DFT results

compound, space group, system, lab value, functional, remark, result
Ge3S5Se, "R3, rhombohedral", -, -, HSE06 hybrid DFT, -, calculated lowest direct band-gap energy E_dir 1.527 eV
TaWMo2S8, "P3m1, trigonal", -, -, r2SCAN+D3(BJ), -, lowest zone-centre optic mode frequency (negative when imaginary) 18.14 cm-1
La3Ni4Si4, "Immm, orthorhombic", -, -, r2SCAN meta-GGA, -, ε_1 at 633 nm 0.80; absorptive part ε_2 of the complex permittivity for 633 nm light 12
Ge3Se2I2, "C2/m, monoclinic", -, -, r2SCAN+rVV10, -, average Ge Bader charge 0.73 e; average Se Bader charge -0.71 e; average I Bader charge -0.38 e
Sc2CoAgSn2, "P3m1, trigonal", -, -, r2SCAN meta-GGA, -, worst-axis resistivity scaling figure of merit ρ_0 × λ 51.0 ×10⁻¹⁶ Ω m²
Ba5Hf4S13, "I4/mmm, tetragonal", -, -, r2SCAN+rVV10, without LO-TO splitting, highest optical phonon frequency at Γ 422 cm-1
SiC, "Cmmm, orthorhombic", at 8 GPa, SiC (R3m) at ambient pressure: volume 10.34 Å³/atom (diffraction), vdW-DF3-opt2, -, mean atomic volume 14 Å³ per atom
CaSnSeS, "Pmm2, orthorhombic", -, -, r2SCAN + spin-orbit coupling, "The undoped crystal's own electrons and holes change the coefficient by 10 μV/K or more up to 10¹⁸ per cm³ at 300 K, up to 10¹⁹ at 600 K and up to 10¹⁹ at 900 K, and the second set's often at heavier doping and lower temperature too. Those values hang on the gap, and on giving electrons and holes the same relaxation time. r2SCAN usually makes a gap too narrow. HSE06 gives these bands a gap of 0.13 eV", 300 K conductivity-to-relaxation-time ratio (undoped) 0.41 ×10¹⁸ per Ω m s; 600 K conductivity-to-relaxation-time ratio (undoped) 1.3 ×10¹⁸ per Ω m s; 900 K conductivity-to-relaxation-time ratio (undoped) 2.7 ×10¹⁸ per Ω m s
Ca2RuSn3, "P63/mmc, hexagonal", -, -, r2SCAN meta-GGA, -, interband part of Im ε(ω) at a photon energy of 0.5 eV 6.8; interband part of Im ε(ω) at a photon energy of 0.75 eV 10; interband part of Im ε(ω) at a photon energy of 1 eV 17; interband part of Im ε(ω) at a photon energy of 1.25 eV 27; interband part of Im ε(ω) at a photon energy of 1.5 eV 35; interband part of Im ε(ω) at a photon energy of 2 eV 30
omega-Nb, P6/mmm, -, -, MACE-MPA-0 (machine-learned potential), -, lowest zone-centre optic mode frequency (negative when imaginary) -143.8 cm-1
MoCoAs, "Pnma, orthorhombic", -, -, r2SCAN meta-GGA, -, average Mo Bader charge 0.71 e; average Co Bader charge -0.05 e; average As Bader charge -0.66 e
CaCu2Ga3, P6/mmm, -, -, r2SCAN meta-GGA, -, rigidity modulus 57 GPa; Young's modulus E 140 GPa